First-principles data

Q: What does GGA-PBEsol give for Nb$_6$SnSb (Pm$\bar{3}$)?
A: The electrical resistivity due to phonon scattering at 300 K along the least resistive direction is 140.57 uOhm cm, the ratio of the largest to the smallest principal resistivity is 1.00 and the electrical resistivity of a square nanowire 8 nm wide at 300 K is 154.7 uOhm cm.

Q: What does r2SCAN+rVV10 give for Sn$_3$IrBO$_3$ (R3)?
A: The theoretical density is 7.53 g/cm3, the decomposition energy (negative if stable) is 98 meV atom⁻¹ and the cohesive energy E$_c$ is 5.49 eV per atom.

Task: estimate the r2SCAN+U result for CrP2O6 (C2).
Answer: theoretical density 2.33 g/cm3 and decomposition energy (negative if stable) 90 meV atom⁻¹

Task: estimate the SevenNet-l3i5 (machine-learned potential) result for Cl at the S position (ClS) (next to 3 In) in ordered In$_{0.5}$Ga$_{0.5}$S$_{0.5}$Se$_{0.5}$ (R3m) (1 in 8) (remark: doubtful: it includes the strain energy of another functional's geometry).
Answer: substitution energy E$_{sub}$ -0.39 eV

Task: estimate the LDA result for MoPt2-type VPt$_2$ (Immm).
Answer: volume 13.9 Å^3/atom
When it is measured, the volume is 14.39 Å³/atom (diffraction).

Q: What does optB86b-vdW give for cristobalite-type BPO$_4$ (I$\bar{4}$)?
A: The calculated min. direct gap is 7.728 eV.

Task: estimate the PET-OMAD-S (machine-learned potential) result for 3C-SiC.
Answer: volume 10.3 Å^3/atom
Measurements on it find a volume of 10.35 Å³/atom (diffraction).

Task: estimate the r²SCAN result for Li$_2$Be$_2$SiTe$_5$ (Imm2).
Answer: heat of formation -0.53 eV per atom

Task: estimate the r²SCAN result for GeS$_2$ (P4$_2$/nmc).
Answer: theoretical density 3.25 g/cm3, decomposition energy (negative if stable) 40 meV atom⁻¹ and cohesive energy E$_c$ 3.62 eV per atom
As measured, GeS2 (orthorhombic, Fdd2) has a density of 2.94 g/cm³ (287 K). As measured, GeS2 (phase not stated) has a cohesive energy of 3.63 eV per atom (heats of formation).

Q: What does r2SCAN+rVV10 give for SrSiH$_6$ (R$\bar{3}$)?
A: The pressure coefficient of the mean refractive index is 14.64 10⁻³ per GPa, the largest stress-optical coefficient is 8.69 per TPa, the maximum acousto-optic figure of merit M$_2$ for longitudinal waves is 5.66 10⁻¹⁵ s³/kg and the highest value of the Brillouin figure n⁷p²/(ρv) is 296 10⁻⁹ m² s/kg.

Task: estimate the r²SCAN result for KLiSe (P4/nmm).
Answer: volume 24.3 Å^3/atom
Measurements on it find a volume of 24.62 Å³/atom (diffraction).

Task: estimate the VASP (PBE+U) result for the Ca impurity in 700-nm-thick Ga$_{21}$In$_{15}$N$_{36}$ with a doping concentration of 1 × 10¹⁷ cm⁻³.
Answer: defect level position above E$_v$ 0.4558 eV, voltage at open circuit 1.49 V and power conversion efficiency 20.3 %

Q: What does GGA-PBEsol give for ScPtAl (Pnma)?
A: The volume is 17.2 Å^3/atom.

Task: estimate the HSE06 result for AgGe2P3 (Cc).
Answer: calculated energy band gap 0.44 eV

Task: estimate the GW (G0W0 from PBE) result for InAl$_2$As$_3$ (P3m1).
Answer: calculated energy band gap 1.34 eV

Task: estimate the r2SCAN+rVV10 result for La4Zn2Sb5As3 (Pmm2).
Answer: net spin moment 0.00 μB per atom

Task: estimate the r2SCAN+rVV10 result for UO$_3$ (Pm$\bar{3}$m).
Answer: ε$_s$ 21.9

Q: What does GGA-PBEsol give for ordered In$_{0.5}$Ga$_{0.25}$Al$_{0.25}$N (I$\bar{4}$) (+3% biaxial strain in the (001) plane) (remark: doubtful)?
A: The ε$_s$ is 12.6.

Q: What does r²SCAN give for WGe$_2$ (I4/mmm)?
A: The room-temperature resistivity is 27.8 uOhm cm.

Task: estimate the PBEsol with the coupling to phonons result for Ti$_3$TaIn$_2$C$_2$ (P3m1).
Answer: Sommerfeld constant γ 6.74 mJ/(mol K²)

Task: estimate the r²SCAN result for CsGaSiO$_4$ (Pna2$_1$) (remark: without LO-TO splitting).
Answer: ω$_{max}$(Γ) 1093 cm-1

Task: estimate the r²SCAN result for ceria (CeO$_2$) (+2.25% biaxial strain in the (001) plane, other dimensions held) (remark: doubtful).
Answer: electron effective mass 3.57 m_0

Q: What does r2SCAN+rVV10 give for KBCl$_4$ (I4$_1$/a)?
A: The calculated E$_g$^dir is 6.04 eV.

Task: estimate the r2SCAN+rVV10 result for GePSe (C2).
Answer: volume 25.1 Å^3/atom